Reported measurements

compound	unit cell volume (experimental) [Å³]
ZrPRu (Pnma, Z = 4)	182
AlAg (R-3m, hexagonal axes, Z = 6, diffraction)	206
C5H4NO (C2/c, Z = 8, 294 K, diffraction)	819
SiO2 (P3221, Z = 3, diffraction)	113